First-principles data

r²SCAN run on orthorhombic FeNiPt₄ (Cmmm, #65) finished: V/N = 14.1 Å³/atom
r²SCAN run on Pd3Bi2S2 (I213), (211) surface, ending in Pd over S and, on the other side, ending in S over Bi finished: mean surface energy γ = 0.66 J/m^2, mean direction-averaged surface stress (tensile positive) = 0.3 N/m
r2SCAN+U run on monoclinic LuCr₄Cm₃O₁₂ (Pm, #6) finished: total magnetic moment = 0.00 μB per formula unit
r²SCAN run on hexagonal BaGe₂Rh₃ (P6/mmm, #191) finished: magnetic moment per atom = 0.00 μB per atom
r²SCAN run on rhombohedral Ge₂NiPtTi₂ (R3m, #160), uniaxially strained by -2% along [0001] finished: min. optical phonon freq. at Γ (imag. as negative) = 109.9 1/cm, average high-frequency dielectric constant = 19.07, zero-frequency electronic refractive index (directional average) = 4.366
r2SCAN+U run on cubic CrF₆Fr₂Rb (Fm3̄m, #225) finished: convex hull distance ΔE_hull = 0.0 meV per atom, mass density = 5.83 g cm⁻³, ΔEf with SOC = -3.100 eV per atom
PBEsol run on orthorhombic NbSiW (Pnma, #62), in the unit cell of HfWSi (remark: without LO-TO splitting) finished: highest phonon wavenumber at q = 0 (without LO–TO splitting) = 418 1/cm
r²SCAN run on monoclinic C₄Na₄O₁₆TiZr₂ (C2/c, #15) finished: V/N = 11.1 Å³/atom [experiment: volume 11.19 Å³/atom (diffraction)]